Calculated properties

At the MACE-MPA-0 (machine-learned potential) level, ScAuSn (P6$_{3}$/mmc) shows a lowest optical phonon at the zone centre (negative if imaginary) of -77.73 cm⁻¹.
According to r2SCAN+D4, SiH$_{3}$(NH$_{2}$) (Cmc2$_{1}$) has a calculated band gap of 4.99 eV.
In the lab, B2O3 (P3121) shows a volume of 9.05 Å³/atom (diffraction). According to GGA-PBE, diboron trioxide (C2) has a volume of 28.6 Å³/atom.
When unstrained LiCl (cubic, Fm-3m) is measured, the density is 2.07 g/cm³ (298 K). At the r2SCAN meta-GGA level, rock-salt lithium chloride (Fm-3m) ((110) plane strained biaxially by -1.5%) shows a density of 2.181 g/cm³, a mean distance to the nearest neighbour of 2.507 Å, a shortest distance from Cl to its first shell of neighbours of 2.507 Å, a longest distance from Cl to its first shell of neighbours of 2.537 Å and a strain normal to the (110) plane of 0.830 %.
At the r2SCAN meta-GGA level, Ca$_{3}$FeRhO$_{6}$ (R-3c) shows a largest atomic moment of 3.84 μB, a magnetisation of 0.00 T and a lead of parallel spins over the best other order of -2 meV per magnetic atom.
According to r2SCAN, from the optical spectrum, Sc$_{2}$Hf$_{3}$Ti$_{7}$N$_{12}$ (P-3m1) has a plasma energy of the free electrons of 5.22 eV.
According to rev-vdW-DF2, silicon diiodide (P-1) has a formation energy of -0.07 eV/atom.
According to r2SCAN meta-GGA, Au$_{2}$BiScO$_{4}$ (P-3m1) ((0001) plane strained biaxially by +0.75%) (remark: doubtful) has a lattice constant c of 12.39 Å.
According to r2SCAN meta-GGA, CaSm$_{2}$SnC (P4/mmm) has a formation energy of -0.62 eV/atom.
In experiments on Sn3N4 (Fd-3m), the band gap is 1.6 eV (γ, spinel, direct, approximate). At the derived from HSE06 and from r2SCAN's bands fitted to HSE06's (with spin-orbit coupling) level, spinel Sn3N4 (Fd-3m) shows a calculated band gap with spin-orbit coupling of 1.77 eV.
When PbI2 (P-3m1) is measured, the cohesive energy is 1.97 eV per atom. When PbI2 (hexagonal (brucite type), P-3m1) is measured, the density is 6.16 g/cm³. At the r2SCAN+rVV10 level, 6R-PbI2 (R-3m) shows a density of 5.99 g/cm³, an energy above competing phases of -731 meV/atom and a cohesive energy of 2.73 eV/atom.
At the GGA-PBEsol level, Zn$_{2}$ZrSiO$_{6}$ (R3) shows a hole mass (harmonic mean over directions) of 2.961 m_e.
At the PBE+D3(BJ) level, rock-salt NaCl (Fm-3m) shows a hole mass (harmonic mean over directions) of 1.287 m_e.
At the HSE06 hybrid DFT level, SbIF8 (P-1) shows a calculated least direct gap of 3.95 eV.
According to r2SCAN meta-GGA, RbKFe$_{4}$S$_{6}$ (Amm2) has a magnetic moment of 0.00 μB/atom.
At the r2SCAN meta-GGA level, Ti$_{4}$Ni$_{2}$As$_{3}$ (Amm2) shows a formation energy of -0.86 eV/atom.
At the GW (G0W0@PBE) level, anhydrous beryllium sulfate (I-4) shows a calculated band gap of 10.27 eV.
At the PBEsol with the coupling to phonons level, NaSnTe2 (R-3m) shows a Sommerfeld coefficient γ of 5.85 mJ/(mol K²).
According to r2SCAN meta-GGA, NbTaSi$_{2}$ (P4/mmm) (cell parameters taken from HfTaSi$_{2}$) has a mean distance to the nearest neighbour of 2.609 Å and a mean distance from the Nb site to its 6 nearest neighbours of 2.614 Å.
According to r2SCAN meta-GGA, NaCaIr (F-43m) has a volume of 24.9 Å³/atom.
At the r2SCAN meta-GGA level, HfCuSiP (P4/nmm) shows a density of 8.39 g/cm³, an energy above competing phases of 35 meV/atom, a cohesive energy of 5.29 eV/atom and a states at Fermi level of 0.14 per eV per atom.
According to r2SCAN meta-GGA, HoAgSe$_{2}$ (P2$_{1}$/c) has a volume of 22.8 Å³/atom.
At the LDA (VWN) level, AlTiCN (R3m) (cell parameters taken from AlZrCN) shows a calculated smallest direct gap of 1.136 eV.
According to PET-OMAD-S (machine-learned potential), La$_{3}$YS$_{4}$ (Pm-3m) has a shear modulus (Hill average) of 29.82 GPa, a Young's modulus (Hill average) of 79.01 GPa, a highest zone-centre vibration of the computed cell of 263.3 cm⁻¹, an energy of mixing from LaS and YS in the Fm-3m structure of 27.35 meV/atom, a Poisson's ratio (Hill average) of 0.325 and a longitudinal speed of sound in a polycrystal of 4.525 km/s.
According to WC, a sheet of MoSe2 has an ionization potential of 5.43 eV.
At the GGA-PBE level, InSc$_{2}$AlO$_{6}$ (R3) shows a hole mass (harmonic mean over directions) of 1.832 m_e.
According to r2SCAN meta-GGA, LiCa$_{2}$Mg$_{3}$ (P6$_{3}$/mmc) has a formation energy of -0.10 eV/atom.
According to r2SCAN meta-GGA, Ag3Cu3Sn2 (P-6m2) has a lowest optical phonon at the zone centre (negative if imaginary) of 53.13 cm⁻¹.
At the GGA-PBEsol level, W4Nb (R-3m) shows a bulk modulus of 294 GPa.
According to vdW-DF, Ga$_{2}$AlP$_{2}$N (Cm) (remark: doubtful) has a hole mass (harmonic mean over directions) of 0.529 m_e.
According to a learned potential, quasi-harmonic to first order, on a structure that the potential relaxed and DFT didn't, Zr$_{2}$CSb (P6$_{3}$/mmc) has a mean linear thermal expansion at 300 K by a learned potential of 7.2 10⁻⁶/K, a mean linear thermal expansion from 300 to 1000 K by a learned potential of 7.9 10⁻⁶/K, a mean Grüneisen parameter at 300 K by a learned potential of 1.60, a thermal pressure coefficient at 300 K by a learned potential of 3.22 MPa/K, a thermal expansion along a at 300 K by a learned potential of 5.8 10⁻⁶/K and a thermal expansion along b at 300 K by a learned potential of 5.8 10⁻⁶/K.
According to r2SCAN meta-GGA, Y2MgCu2 (P4/mbm) has a formation energy of -0.23 eV/atom.